Within r²SCAN, LaRu4Ge6 in I-42m is found to have an energy above the convex hull of 57 meV atom⁻¹, an energy of cohesion of 5.20 eV/atom, a DOS at E<sub>F</sub> of 0.47 per eV per atom, a bare Sommerfeld coefficient of 12.2 mJ/(mol K²) and a mass density of 8.32 g/cm3. Within r²SCAN, CaGe<sub>2</sub>RhRu in I-4m2 is found to have an energy above the convex hull of 0.0 meV atom⁻¹, an energy of cohesion of 5.05 eV/atom, a DOS at E<sub>F</sub> of 0.46 per eV per atom, a bare Sommerfeld coefficient of 5.40 mJ/(mol K²) and a mass density of 7.20 g/cm3. Ag<sub>2</sub>GaInS<sub>4</sub> in I-4 was studied in r²SCAN, where its Cv (T = 50 K) equals 69.6 J/(mol K), its Cv (T = 100 K) equals 118.4 J/(mol K), its Cv (T = 200 K) equals 167.2 J/(mol K), its Cv (T = 298 K) equals 183.2 J/(mol K), its Cv (T = 600 K) equals 195.2 J/(mol K) and its Cv (T = 1000 K) equals 197.6 J/(mol K). Within PBEsol+DMFT, Co<sub>2</sub>Pd<sub>2</sub>Pt<sub>3</sub> in Imm2 is found to have an electronic specific heat coefficient of 134.89 mJ/(mol K²). Within PBEsol+DMFT, S<sub>5</sub>Se<sub>2</sub>TeTi<sub>4</sub> in P3m1 is found to have an electronic specific heat coefficient of 9.80 mJ/(mol K²). Within r²SCAN, double perovskite La<sub>2</sub>LiO<sub>6</sub>Ta is found to have a phonon contribution to the entropy (T = 50 K) of 20 J/(mol K), a phonon contribution to the entropy (T = 100 K) of 64 J/(mol K), a phonon contribution to the entropy (T = 200 K) of 154 J/(mol K), a phonon contribution to the entropy (T = 298 K) of 227 J/(mol K), a phonon contribution to the entropy (T = 600 K) of 382 J/(mol K) and a phonon contribution to the entropy (T = 1000 K) of 505 J/(mol K). GeS<sub>5</sub>Sc<sub>2</sub> in Imm2 was studied in a learned potential, harmonic, at constant volume, on a structure that the potential relaxed and DFT didn't, where its constant-volume heat capacity C<sub>V</sub> at 298 K (MLIP, harmonic approximation) equals 176.0 J/(mol K). W5Mn in Cmmm was studied in PBEsol+DMFT, where its electronic specific heat coefficient equals 33.726 mJ/(mol K²). Ga<sub>3</sub>Ir<sub>2</sub>RhZr<sub>3</sub> in P-62m was studied in r²SCAN, where its energy above the convex hull equals 0.0 meV atom⁻¹, its energy of cohesion equals 5.97 eV/atom, its DOS at E<sub>F</sub> equals 0.48 per eV per atom, its bare Sommerfeld coefficient equals 10.17 mJ/(mol K²), its mass density equals 10.49 g/cm3 and its SOC-corrected formation energy equals -0.935 eV/atom. Within r²SCAN, FePd14Pt in Amm2 is found to have an energy above the convex hull of 22 meV atom⁻¹, an energy of cohesion of 4.28 eV/atom, a DOS at E<sub>F</sub> of 1.07 per eV per atom, a bare Sommerfeld coefficient of 40.3 mJ/(mol K²), a mass density of 12.16 g/cm3 and a SOC-corrected formation energy of -0.045 eV/atom. Within r²SCAN, Ag3Cu3P2S8 in P1 is found to have a Cv (T = 50 K) of 122 J/(mol K), a Cv (T = 100 K) of 218 J/(mol K), a Cv (T = 200 K) of 318 J/(mol K), a Cv (T = 298 K) of 357 J/(mol K), a Cv (T = 600 K) of 387 J/(mol K) and a Cv (T = 1000 K) of 395 J/(mol K). Al<sub>8</sub>MgNi<sub>6</sub> in R-3 was studied in r²SCAN, where its energy above the convex hull equals 53 meV atom⁻¹, its energy of cohesion equals 4.45 eV/atom, its DOS at E<sub>F</sub> equals 0.27 per eV per atom, its bare Sommerfeld coefficient equals 9.6 mJ/(mol K²) and its mass density equals 4.75 g/cm3. Within PBEsol+DMFT at 600 K with a fixed double counting, Ti3VFe4Sb4 in P-43m (double counting: fixed, bands: pbesol, kelvin: 600) is found to have a magnetic-ion contribution to the states at the poorer edge of the DMFT gap (0 if there is no gap or a wide band sets it) of 0.00 % and an electronic heat capacity coefficient by DMFT of 104 mJ/(mol K²). Within PBEsol+DMFT, MgRh<sub>4</sub>TiZn<sub>2</sub> in P4/mmm is found to have an electronic specific heat coefficient of 7.528 mJ/(mol K²). BaRh<sub>2</sub>Sn<sub>2</sub> in P2<sub>1</sub>/c was studied in r²SCAN, where its energy above the convex hull equals 6 meV atom⁻¹, its energy of cohesion equals 4.54 eV/atom, its DOS at E<sub>F</sub> equals 0.44 per eV per atom, its bare Sommerfeld coefficient equals 5.20 mJ/(mol K²), its mass density equals 7.55 g/cm3 and its SOC-corrected formation energy equals -0.655 eV/atom. Within r²SCAN, Ca<sub>3</sub>GaZn in Cmcm is found to have an energy above the convex hull of 31 meV atom⁻¹, an energy of cohesion of 2.43 eV/atom, a DOS at E<sub>F</sub> of 0.58 per eV per atom, a bare Sommerfeld coefficient of 6.85 mJ/(mol K²) and a mass density of 3.05 g/cm3. Hf<sub>2</sub>S<sub>3</sub>Ti in P-62c was studied in PBEsol+DMFT, where its electronic specific heat coefficient equals 1.212 mJ/(mol K²). Within r²SCAN+rVV10, Ag<sub>2</sub>HgSeSiTe<sub>3</sub> in Cm is found to have a Cv (T = 50 K) of 102.4 J/(mol K), a Cv (T = 100 K) of 151.2 J/(mol K), a Cv (T = 200 K) of 181.6 J/(mol K), a Cv (T = 298 K) of 190.4 J/(mol K), a Cv (T = 600 K) of 196.8 J/(mol K) and a Cv (T = 1000 K) of 198.4 J/(mol K). Au<sub>3</sub>CsGa<sub>2</sub> in Pnma was studied in r²SCAN, where its energy above the convex hull equals 0.0 meV atom⁻¹, its energy of cohesion equals 3.12 eV/atom, its DOS at E<sub>F</sub> equals 0.32 per eV per atom, its bare Sommerfeld coefficient equals 4.56 mJ/(mol K²), its mass density equals 10.42 g/cm3 and its SOC-corrected formation energy equals -0.355 eV/atom. AuV in P4/mmm (+3% strain applied along the [001] axis) was studied in PBEsol+DMFT, where its electronic specific heat coefficient equals 9.860 mJ/(mol K²). BaCaPt<sub>2</sub> in P-6m2 was studied in r²SCAN, where its energy above the convex hull equals 65 meV atom⁻¹, its energy of cohesion equals 4.74 eV/atom, its DOS at E<sub>F</sub> equals 0.33 per eV per atom, its bare Sommerfeld coefficient equals 3.12 mJ/(mol K²), its mass density equals 8.60 g/cm3 and its SOC-corrected formation energy equals -0.813 eV/atom. C<sub>4</sub>H<sub>8</sub>BNaO<sub>4</sub> in C2/c was studied in r²SCAN+rVV10, where its phonon contribution to the entropy (T = 50 K) equals 23 J/(mol K), its phonon contribution to the entropy (T = 100 K) equals 65 J/(mol K), its phonon contribution to the entropy (T = 200 K) equals 135 J/(mol K), its phonon contribution to the entropy (T = 298 K) equals 193 J/(mol K), its phonon contribution to the entropy (T = 600 K) equals 347 J/(mol K) and its phonon contribution to the entropy (T = 1000 K) equals 508 J/(mol K). PZT 25/75 (Pb4ZrTi3O12) in I4mm was studied in r²SCAN, where its phonon contribution to the entropy (T = 50 K) equals 62 J/(mol K), its phonon contribution to the entropy (T = 100 K) equals 166 J/(mol K), its phonon contribution to the entropy (T = 200 K) equals 356 J/(mol K), its phonon contribution to the entropy (T = 298 K) equals 506 J/(mol K), its phonon contribution to the entropy (T = 600 K) equals 816 J/(mol K) and its phonon contribution to the entropy (T = 1000 K) equals 1062 J/(mol K). CGaTaTi in P-3m1 (biaxial ε<sub>∥</sub> = +3%, (0001) plane) was studied in PBEsol+DMFT, where its electronic specific heat coefficient equals 3.860 mJ/(mol K²). Within PBEsol+DMFT, Ir<sub>4</sub>ReRu in P2/m is found to have an electronic specific heat coefficient of 10.770 mJ/(mol K²). N<sub>3</sub>NiO<sub>9</sub> in Ima2 was studied in r²SCAN+U, where its Cv (T = 50 K) equals 53 J/(mol K), its Cv (T = 100 K) equals 108 J/(mol K), its Cv (T = 200 K) equals 161 J/(mol K), its Cv (T = 298 K) equals 199 J/(mol K), its Cv (T = 600 K) equals 266 J/(mol K) and its Cv (T = 1000 K) equals 299 J/(mol K). Nb3Ni in Pm-3n was studied in PBEsol+DMFT, where its electronic specific heat coefficient equals 11.672 mJ/(mol K²). B<sub>2</sub>MoV in Amm2 was studied in PBEsol+DMFT, where its electronic specific heat coefficient equals 5.288 mJ/(mol K²). In experiments on ZrB12 (Fm-3m), the Sommerfeld coefficient is 4.4 mJ/(mol K²) (at low temperatures, from the heat capacity, on a single crystal). Within r²SCAN with the coupling to phonons, zirconium dodecaboride in Fm-3m (spin-orbit: if heavy) is found to have a Sommerfeld constant from r2SCAN with any spin-orbit coupling correction included of 4.93 mJ/(mol K²). Within PBEsol+DMFT, Ag<sub>2</sub>TiV<sub>3</sub>Zr<sub>6</sub> in I4mm is found to have an electronic specific heat coefficient of 64.36 mJ/(mol K²). EuMoO4 in I41/a was studied in r²SCAN, where its energy above the convex hull equals 0.0 meV atom⁻¹, its energy of cohesion equals 5.97 eV/atom, its DOS at E<sub>F</sub> equals 0.23 per eV per atom, its bare Sommerfeld coefficient equals 3.24 mJ/(mol K²) and its mass density equals 6.22 g/cm3. Mn6CAs2 in No. 162 (P = 10 GPa) was studied in PBEsol+DMFT, where its electronic specific heat coefficient equals 55.143 mJ/(mol K²).